hexagonal HeLiBr [P6₃mc] / HSE06 / calculated E_gap 7.48 eV
InSbSe₃, nanosheet / HSEsol / calculated E_gap 1.18 eV
rhombohedral AlVN₂ [R3̄m] / r²SCAN / calculated E_gap 0.00 eV
monoclinic Os₂P₂NCl [Pc] / LDA / calculated E_gap 0.20 eV
rhombohedral KNbO₃, external pressure of 4 GPa / GW (G₀W₀@PBE) / calculated E_gap 3.22 eV
tetragonal NbON [I4₁md] / r²SCAN / calculated E_gap 1.42 eV [measured: NbON (P21/c): optical gap = 2.1 eV (at an unstated temperature, on a film)]
orthorhombic PrLuO₃ [Cmcm] / HSE06 (remark: 4f levels left out) / calculated E_gap 3.44 eV
Zn₂SiO₄-III / HSE06 / calculated E_gap 4.66 eV [measured: Zn2SiO4 (willemite, R-3): band gap = 5.4 eV]
cubic DyTaOs₂ [Fm3̄m] / r²SCAN (remark: 4f levels left out) / calculated E_gap 0.00 eV
orthorhombic AuSbTe [Pca2₁] / HSE06 / calculated E_gap 0.51 eV
monoclinic Cs₂MoO₂S₂ [C2/c] / r2SCAN+rVV10 / calculated E_gap 2.46 eV
double perovskite Ca₂InNbO₆ / DD-r2SCANH with spin-orbit coupling / calculated E_gap 5.99 eV
SbPO4 [P21/m] / rev-vdW-DF2 / calculated E_gap 3.95 eV
triclinic YScTa₂O₈ [P1] / GGA-PBEsol / calculated E_gap 3.50 eV
tetragonal Li₃MnCuP₂ [P4/nmm] / r²SCAN / calculated E_gap 0.10 eV
monoclinic Sb₂O₃(TeO₃) [P2₁] / HSE06 / calculated E_gap 4.20 eV